DFT results

formula; symmetry; experimental value; functional; result
cubic PtCdSn intermetallic; #216; -; DFT (r2SCAN); formation energy -0.44 eV per atom
LaYB2N4; R32; -; r2SCAN+rVV10; "density 5.28 g/cm³; energy above competing phases 47 meV/atom; cohesive energy 6.67 eV/atom"
calcite-type cadmium carbonate; -; a = 4.92, c = 16.296 Å (X-ray powder diffraction), density = 5.0265 g/cm³ (otavite, X-ray); DFT (PBEsol); "lattice constant a 4.952 Å; lattice constant c 16.22 Å; density 4.988 g/cm³; mean distance to the nearest neighbour 1.493 Å; shortest distance from Cd to its first shell of neighbours 2.296 Å; longest distance from Cd to its first shell of neighbours 2.296 Å"
orthorhombic LuFeO3; #62; density = 8.46 g/cm³ (single crystal, X-ray density, X-ray diffraction); r2SCAN+U; "density 8.45 g/cm³; energy above competing phases -11 meV/atom"